DFT results

Compound	Space group	System	expt.	Theory	Remark	Result
YAuSb	No. 194	-	-	r2SCAN	-	DOS at E_F 0.039 per eV per atom
GeSi7	No. 215	As substituting for Ge, defect formation energy minimized over growth conditions	-	r²SCAN with HSE06 band edges	-	formation energy in the +1 charge state with the Fermi level at the valence band maximum -0.23 eV; formation energy in the 0 charge state with the Fermi level at the valence band maximum 0.71 eV
ScAg3	No. 223	-	-	r2SCAN	-	plasma frequency 2.60 eV; root-mean-square Fermi velocity 8.67 ×10⁵ m/s; ρ_0λ product 63.6 ×10⁻¹⁶ Ω m²
Yb3Cu6Sn5	No. 71	-	-	r2SCAN	-	imaginary dielectric function ε_2 (interband only) at 0.5 eV 72; imaginary dielectric function ε_2 (interband only) at 0.75 eV 49; imaginary dielectric function ε_2 (interband only) at 1 eV 34; imaginary dielectric function ε_2 (interband only) at 1.25 eV 27; imaginary dielectric function ε_2 (interband only) at 1.5 eV 24; imaginary dielectric function ε_2 (interband only) at 2 eV 18
MgPd2PtO6	Cmmm	interstitial H	-	HSE06	-	(0/+) level relative to the valence band maximum 0.47 eV; (0/+) level's depth below the conduction band minimum 0.02 eV
CsZnSb	No. 187	-	-	HSE06	-	elastic stiffness coefficient c13 6.11 GPa; elastic stiffness coefficient c33 37.75 GPa; elastic stiffness coefficient c44 10.45 GPa; Poisson's ratio from the Hill-averaged bulk and shear moduli 0.224; polycrystalline longitudinal elastic wave velocity v_l 3.173 km/s; polycrystalline transverse sound velocity 1.893 km/s
Ca2InSbO6	No. 146	-	Ca2InSbO6 (P21/c): band gap = 4.5 eV (powder, diffuse reflectance)	HSE06	-	calculated direct band gap 4.08 eV; calculated SOC-corrected band gap 3.95 eV
NiSi2(111) deposited on CaF2(111)	-	-	-	r²SCAN+rVV10 with HSE06 band edges	this method failed a lab check: a barrier's change between two metals on one substrate	electron barrier height 2.60 eV; hole barrier height 6.89 eV
TaMoAs2	No. 44	biaxially strained by +1% in the (100) plane	-	rSCAN	-	electronic DOS in a window of about ±0.2 eV centered on the Fermi energy 0.348 states/eV per atom; mean Fermi speed 4.754 10⁵ m/s; strain-induced change in total energy 3.175 meV atom⁻¹; average in-plane normal stress (+ tensile, − compressive) 3.103 GPa
RbTaOI4	No. 5	-	-	SevenNet-l3i5+D3(BJ) (machine-learned potential)	-	formation energy from the elements -1.46 eV per atom
In2TeO6	No. 136	-	-	HSE06	-	wavenumber of the strongest Raman band above 50 cm⁻¹ at the HSE06 level 774 cm⁻¹; dS/dΩ of the strongest Raman line with ω > 50 cm⁻¹ (HSE06) 179.8 10⁻⁹ per cm and steradian; HSE06 differential Raman cross section per unit volume summed over all non-LO lines above 50 cm⁻¹ 276.3 10⁻⁹ per cm and steradian; fraction of the total integrated Raman intensity in the strongest peak (HSE06) 65 %; HSE06 maximum zone-center phonon frequency without the non-analytical term correction 784 cm⁻¹
La3Mg3Ir2Pd	No. 189	-	-	r2SCAN	-	shear modulus of elasticity 28.3 GPa; Young modulus 75.5 GPa; ν 0.34; ρ_calc 7.91 g cm⁻³; K 76.4 GPa; A_U 0.32
Cs2TlCrBr6	No. 225	-	-	r²SCAN+U+rVV10	-	convex hull distance ΔE_hull 21 meV atom⁻¹; ρ_calc 4.76 g cm⁻³; formation energy with SOC -1.420 eV per atom
Ti4GaC3	No. 194	-	-	r2SCAN	-	shortest Ti–C bond length 2.07 angstrom; shortest Ti–Ga bond length 2.82 angstrom
CdNiC2O6	R-3	+2% biaxial strain in the (0001) plane, other dimensions held	-	TASK	-	total magnetic moment per atom 0.20 μB/atom
TiCu4Ag	No. 216	-	-	r2SCAN	metallic, and in good metals electrons carry most of the heat	κ_e (Wiedemann–Franz, 300 K) 13 W m⁻¹ K⁻¹; K/μ 2.23; longitudinal sound velocity 5.32 km/s; transverse sound velocity 2.82 km/s; mean sound speed 3.15 km/s; characteristic Debye temperature Θ 397 K; κ_L,min 1.1 W m⁻¹ K⁻¹